First-principles data

## NbPdPtRh (space group I4̄m2), in the NbRhPtCu lattice
LDA results
density of states within about 0.2 eV of the Fermi energy: 0.643 states/eV per atom
average vF: 3.769 10⁵ m/s

## Cl₆LaPuRb (space group P3̄1c)
r2SCAN+U results
calculated VBM–CBM gap: 0.71 eV

## Fm-3m SrS(100) on P42/mnm SnO2(110), fit 2
r2SCAN+rVV10 results
work of separation: 0.948 J m-2
smallest cross-interface atomic separation: 2.46 angstrom
interfacial dipole energy: -2.20 eV

## silver orthoborate (Ag₃BO₃) (space group R3̄c)
r²SCAN results
main component Vzz of the EFG tensor at Ag: -17.4 ×10²¹ V/m²
quadrupole asymmetry parameter for silver: 0.49
main component Vzz of the EFG tensor at B: 2.62 ×10²¹ V/m²
quadrupole asymmetry parameter for boron: 0.00
magnitude of the B quadrupole coupling constant: 2.57 MHz
highest pure quadrupole resonance frequency of boron: 1.28 MHz

## Sr2Zn3GaSn4 (space group P-4m2)
r²SCAN results
mean net atomic charge of Sr from Bader analysis: 1.42 e
mean net atomic charge of Zn from Bader analysis: -0.15 e
mean net atomic charge of Ga from Bader analysis: -0.17 e
mean net atomic charge of Sn from Bader analysis: -0.56 e

## AsCaFMgO₄ (space group C2/c), H interstitial, at the allowed chemical potentials that minimize its formation energy
r2SCAN with HSE06 band edges results
ΔHf (EF = E_VBM + Eg/2): 0.83 eV

## Zn2Te3O8 (space group C2/c)
r²SCAN results
ΔEf: -1.28 eV/atom
lab value: formation enthalpy -1722 kJ/mol (powder, 298.15 K, acid-solution calorimetry in 5 N HCl)

## F₅LiSe (space group Cc)
r²SCAN results
electron effective mass m*: 3.40 m_e

## BiRhSe (space group P2₁3), electron self-trapping
r²SCAN results
remark: no self-trapped carrier was found
trapping energy: 0.00 eV

## PaSe₄Tb (space group C2/m)
r2SCAN+rVV10 shifted to the HSE06 gap results
index of refraction at 589 nm approximately perpendicular to the bc-plane: 2.54
n (E ∥ b, λ = 589 nm): 3.09
589 nm refractive index for polarization 5° off the c-axis: 3.11

## Ga₅IrZr (space group P4/mmm)
MACE-MPA-0 (machine-learned potential) results
remark: without LO-TO splitting
highest phonon wavenumber at q = 0 (without LO–TO splitting): 251 cm⁻¹

## As₃Cd₄Cu₄P (space group I4mm)
r²SCAN results
lowest zone-center optical phonon frequency (negative if imaginary): 38.44 cm⁻¹

## stannite-type Cu₂GeHgTe₄
r2SCAN+rVV10 results
main component Vzz of the EFG tensor at Te: 40.7 ×10²¹ V/m²
quadrupole asymmetry parameter for tellurium: 0.58

## Li2IrGa (space group F-43m), electrons
r2SCAN + spin-orbit coupling results
remark: The undoped crystal's own electrons and holes change the coefficient by 10 μV/K or more up to 10²¹ per cm³ at 300 K, up to 10²¹ at 600 K and up to 10²¹ at 900 K, and the second set's often at heavier doping and lower temperature too. Those values hang on the overlap, and on giving electrons and holes the same relaxation time. HSE06 gives these bands no gap
thermoelectric power at 300 K and a carrier density of 1e+18 cm⁻³: -5 uV/K
thermoelectric power at 300 K and a carrier density of 1e+19 cm⁻³: -5 uV/K
thermoelectric power at 300 K and a carrier density of 1e+20 cm⁻³: -4 uV/K
thermoelectric power at 300 K and a carrier density of 1e+21 cm⁻³: -4 uV/K

## C₃GeSi₂ (space group P3m1)
optB88-vdW results
calculated direct gap Eg,dir: 3.148 eV

## CoIn₂La₆ (space group I4/mmm)
r²SCAN results
ρ_calc: 6.50 g/cm3
energy above the convex hull of competing phases: 13 meV/atom
cohesive energy per atom: 4.03 eV/atom
density of states at the Fermi level: 0.92 per eV per atom